r2SCAN+rVV10 run on I4/mcm TlInSe2(110) on I4/mmm Bi2O2Se(112) finished: W_sep = 0.507 J/m², minimum atom–atom distance between film and substrate = 2.89 Å, interface dipole = 0.0815 eV
r2SCAN meta-GGA run on NiPt in I41/amd finished: Fermi-level DOS including spin-orbit effects = 1.10 per eV per atom, atomisation energy per atom including spin-orbit effects = 4.94 eV/atom
BLYP run on monoclinic KEuGeS₄ in P2₁ finished: volume per atom = 30 Å³/atom; vs lab value: volume = 25.33 Å³/atom (167 K, diffraction)
HSE06 hybrid DFT run on hexagonal yttrium oxysulphide, Cl_O finished: trap level E_t − E_v (+1/0) = 3.70 eV, trap depth E_c − E_t (+1/0) = 0.44 eV, trap level E_t − E_v (0/−1) = 4.00 eV, trap depth E_c − E_t (0/−1) = 0.15 eV
r2SCAN+rVV10 shifted to the HSE06 gap run on monoclinic La₄Te₃S₄ in C2/m finished: b-axis refractive index at 589 nm = 2.68, refractive index n for 589 nm light polarised at 50° to the c axis = 2.77, refractive index n at 40° from [100] (λ = 589 nm) = 3.35
r2SCAN meta-GGA run on LaV4Fe8 in I4/mmm finished: formation energy from the elements = 0.0 eV/atom
r2SCAN meta-GGA run on tetragonal Ir₂CuB₂ in I4/mmm finished: Fermi-level DOS including spin-orbit effects = 0.30 per eV per atom, atomisation energy per atom including spin-orbit effects = 6.00 eV/atom
r2SCAN meta-GGA run on D023 zirconium trialuminide in I4/mmm finished: T_c using a Morel–Anderson pseudopotential μ* of 0.10 = 0.00 K, T_c using a Morel–Anderson pseudopotential μ* of 0.16 = 0.00 K